Simulation summary

## NiMg₃Si₃ (C2/m, No. 12)
r²SCAN results
energy above the hull (EAH): 59 meV per atom
cohesion energy: 3.62 eV per atom
total DOS at the Fermi energy: 0.29 per eV per atom
unrenormalised electronic heat capacity coefficient: 4.83 mJ/(mol K²)
calculated density: 3.09 g/cm3

## Bi₅In₅La₂ (C2/m, No. 12)
r2SCAN+rVV10 results
energy above the hull (EAH): 97 meV per atom
cohesion energy: 3.23 eV per atom
total DOS at the Fermi energy: 0.41 per eV per atom
unrenormalised electronic heat capacity coefficient: 11.5 mJ/(mol K²)
calculated density: 8.63 g/cm3
formation energy E_f calculated with spin–orbit coupling (SOC): -0.364 eV per atom

## InAlSb2 (P-4m2)
r2SCAN, harmonic, at constant volume results
constant-volume heat capacity at 298 K (r2SCAN, harmonic approximation): 94.0 J/(mol K)

## In₃Zr₄Sc₂C₃ (C2/c, No. 15)
r²SCAN results
energy above the hull (EAH): 48 meV per atom
cohesion energy: 5.85 eV per atom
total DOS at the Fermi energy: 0.46 per eV per atom
unrenormalised electronic heat capacity coefficient: 13.0 mJ/(mol K²)
calculated density: 6.27 g/cm3

## YNi2Ge (R-3m)
r²SCAN results
energy above the hull (EAH): 86 meV per atom
cohesion energy: 4.90 eV per atom
total DOS at the Fermi energy: 0.58 per eV per atom
unrenormalised electronic heat capacity coefficient: 5.48 mJ/(mol K²)
calculated density: 7.02 g/cm3

## NiCoIn₂Sb₂ (R3m, No. 160), (101̄0) biaxial strain, ε = +0.5%
PBEsol+DMFT results
Sommerfeld coefficient: 5.796 mJ/(mol K²)

## CrP₄O₁₂ (C2/c, No. 15)
r2SCAN+U results
energy above the hull (EAH): 82 meV per atom
total DOS at the Fermi energy: 0.08 per eV per atom
unrenormalised electronic heat capacity coefficient: 3.1 mJ/(mol K²)
calculated density: 2.94 g/cm3

## AuNbTiSc (P4mm, No. 99)
PBEsol+DMFT results
Sommerfeld coefficient: 13.300 mJ/(mol K²)

## GaNb₄S₈ (F4̄3m, No. 216), at a pressure of 8 GPa
PBEsol+DMFT results
Sommerfeld coefficient: 14.05 mJ/(mol K²)

## V₂Sr₃Se₇ (I4/mmm, No. 139), at a pressure of 3 GPa
PBEsol+DMFT results
Sommerfeld coefficient: 49.55 mJ/(mol K²)

## SrYb₂(PO₄)₂·2H₂O (C2/m, No. 12)
r²SCAN results
energy above the hull (EAH): 143 meV per atom
cohesion energy: 5.00 eV per atom
total DOS at the Fermi energy: 0.17 per eV per atom
unrenormalised electronic heat capacity coefficient: 7.6 mJ/(mol K²)
calculated density: 5.07 g/cm3
formation energy E_f calculated with spin–orbit coupling (SOC): -2.345 eV per atom

## Sc₃S (Cmcm, No. 63)
r²SCAN results
energy above the hull (EAH): 71 meV per atom
cohesion energy: 4.75 eV per atom
total DOS at the Fermi energy: 0.69 per eV per atom
unrenormalised electronic heat capacity coefficient: 6.48 mJ/(mol K²)
calculated density: 3.47 g/cm3

## La5SiTe4 (I4/m)
r2SCAN+rVV10 results
energy above the hull (EAH): 9 meV per atom
cohesion energy: 5.29 eV per atom
total DOS at the Fermi energy: 0.54 per eV per atom
unrenormalised electronic heat capacity coefficient: 12.8 mJ/(mol K²)
calculated density: 6.17 g/cm3
formation energy E_f calculated with spin–orbit coupling (SOC): -1.684 eV per atom

## Cu₃NiMg₄ (P4/mmm, No. 123)
r²SCAN results
energy above the hull (EAH): 60 meV per atom
cohesion energy: 2.96 eV per atom
total DOS at the Fermi energy: 0.34 per eV per atom
unrenormalised electronic heat capacity coefficient: 6.40 mJ/(mol K²)
calculated density: 4.86 g/cm3

## RuCrV (P3m1, No. 156)
r²SCAN results
energy above the hull (EAH): 64 meV per atom
cohesion energy: 4.97 eV per atom
total DOS at the Fermi energy: 0.83 per eV per atom
unrenormalised electronic heat capacity coefficient: 5.88 mJ/(mol K²)
calculated density: 8.52 g/cm3

## In₇Co₂Mg₃ (C2/c, No. 15)
r²SCAN results
energy above the hull (EAH): 36 meV per atom
cohesion energy: 2.66 eV per atom
total DOS at the Fermi energy: 0.35 per eV per atom
unrenormalised electronic heat capacity coefficient: 10.0 mJ/(mol K²)
calculated density: 6.47 g/cm3

## Hf2AuGa3 (Cm)
r²SCAN results
cohesion energy: 4.62 eV per atom
total DOS at the Fermi energy: 0.40 per eV per atom
unrenormalised electronic heat capacity coefficient: 5.64 mJ/(mol K²)
calculated density: 12.09 g/cm3
formation energy E_f calculated with spin–orbit coupling (SOC): -0.528 eV per atom

## Al₂Fe₄WTi (P4/mmm, No. 123)
r2SCAN, harmonic results
upper-to-lower edge frequency ratio of the lowest phonon band gap (r2SCAN, 1 if no gap): 1.04
DFT-r2SCAN zero point energy: 50.9 meV per atom
harmonic vibrational entropy at 298 K from r2SCAN: 168.8 J/(mol K)

## Ni₂La₂Te (P6̄m2, No. 187)
r2SCAN+rVV10 results
energy above the hull (EAH): 55 meV per atom
cohesion energy: 5.00 eV per atom
total DOS at the Fermi energy: 0.96 per eV per atom
unrenormalised electronic heat capacity coefficient: 11.35 mJ/(mol K²)
calculated density: 6.97 g/cm3
formation energy E_f calculated with spin–orbit coupling (SOC): -0.847 eV per atom

## AlTi₄GeN₂ (P6̄m2, No. 187)
r²SCAN results
energy above the hull (EAH): 42 meV per atom
cohesion energy: 5.76 eV per atom
total DOS at the Fermi energy: 0.44 per eV per atom
unrenormalised electronic heat capacity coefficient: 8.24 mJ/(mol K²)
calculated density: 5.14 g/cm3

## LaMg3N3 (P63/mmc)
PET-MAD, harmonic, at constant volume, on a structure that the potential relaxed and DFT didn't results
MLIP harmonic C_V(298 K): 140.7 J/(mol K)

## Ir₈MgSc₄Lu₃ (Pm3̄m, No. 221)
r2SCAN, harmonic results
upper-to-lower edge frequency ratio of the lowest phonon band gap (r2SCAN, 1 if no gap): 1.25
DFT-r2SCAN zero point energy: 29.6 meV per atom
harmonic vibrational entropy at 298 K from r2SCAN: 555 J/(mol K)

## Pt₅Pd₄Sc₄ (I4/m, No. 87)
r²SCAN results
energy above the hull (EAH): 50 meV per atom
cohesion energy: 5.72 eV per atom
total DOS at the Fermi energy: 0.37 per eV per atom
unrenormalised electronic heat capacity coefficient: 11.3 mJ/(mol K²)
calculated density: 12.4 g/cm3
formation energy E_f calculated with spin–orbit coupling (SOC): -1.004 eV per atom

## In₃Pd₂Ca₃ (P6̄2m, No. 189)
r²SCAN results
energy above the hull (EAH): 83 meV per atom
cohesion energy: 3.35 eV per atom
total DOS at the Fermi energy: 0.48 per eV per atom
unrenormalised electronic heat capacity coefficient: 9.04 mJ/(mol K²)
calculated density: 5.76 g/cm3

## cubic iron monogermanide (FeGe)
r²SCAN results
energy above the hull (EAH): 164 meV per atom
cohesion energy: 4.16 eV per atom
total DOS at the Fermi energy: 0.30 per eV per atom
unrenormalised electronic heat capacity coefficient: 1.42 mJ/(mol K²)
calculated density: 8.10 g/cm3
observed: Sommerfeld coefficient = 10.6 mJ/(mol K²) (at low temperatures, from the heat capacity, on single crystals)

## AuIn2 (P21/m)
r²SCAN results
energy above the hull (EAH): 114 meV per atom
cohesion energy: 2.94 eV per atom
total DOS at the Fermi energy: 0.38 per eV per atom
unrenormalised electronic heat capacity coefficient: 2.73 mJ/(mol K²)
calculated density: 10.5 g/cm3
formation energy E_f calculated with spin–orbit coupling (SOC): -0.206 eV per atom
observed: AuIn2 (Fm-3m): Sommerfeld coefficient = 3.15 mJ/(mol K²), density = 10.3 g/cm³, formation enthalpy = -18 kcal/mol (298.15 K)

## Ga₃Ir₂RhTi₃ (P6̄2m, No. 189)
r²SCAN results
energy above the hull (EAH): 0.0 meV per atom
cohesion energy: 5.57 eV per atom
total DOS at the Fermi energy: 0.15 per eV per atom
unrenormalised electronic heat capacity coefficient: 3.15 mJ/(mol K²)
calculated density: 10.4 g/cm3
formation energy E_f calculated with spin–orbit coupling (SOC): -0.872 eV per atom

## Cu₃LaS₃ (R3̄, No. 148)
r²SCAN results
constant-volume heat capacity at 50 K: 58.8 J/(mol K)
constant-volume heat capacity at 100 K: 111.3 J/(mol K)
constant-volume heat capacity at 200 K: 151.9 J/(mol K)
constant-volume heat capacity at 298 K: 163.1 J/(mol K)
constant-volume heat capacity at 600 K: 171.5 J/(mol K)
constant-volume heat capacity at 1000 K: 173.6 J/(mol K)

## Au₆PdBa₂Si (R3̄m, No. 166)
r²SCAN results
energy above the hull (EAH): 70 meV per atom
cohesion energy: 3.91 eV per atom
total DOS at the Fermi energy: 0.38 per eV per atom
unrenormalised electronic heat capacity coefficient: 9.0 mJ/(mol K²)
calculated density: 10.96 g/cm3
formation energy E_f calculated with spin–orbit coupling (SOC): -0.575 eV per atom

## Mo₂C (molybdenum hemicarbide) (Pnnm, No. 58)
r²SCAN results
phonon entropy at 50 K: 3.0 J/(mol K)
phonon entropy at 100 K: 16.5 J/(mol K)
phonon entropy at 200 K: 43.8 J/(mol K)
phonon entropy at 298 K: 65.4 J/(mol K)
phonon entropy at 600 K: 111.0 J/(mol K)
phonon entropy at 1000 K: 147.6 J/(mol K)
observed: Mo2C (phase not stated): standard entropy = 65.82 J/(mol K) (298.15 K)

## Fe–Hf–B metallic glass (67 at.% Fe, 13 at.% Hf and 20 at.% B)
r²SCAN results
remark: a learned potential made the glass
S_vib at T = 300 K: 3.21 k_B per atom
zero-point energy: 46.8 meV per atom

## Sc₃PSe₂ (Immm, No. 71)
r²SCAN results
energy above the hull (EAH): 10 meV per atom
cohesion energy: 5.27 eV per atom
total DOS at the Fermi energy: 0.43 per eV per atom
unrenormalised electronic heat capacity coefficient: 6.12 mJ/(mol K²)
calculated density: 4.51 g/cm3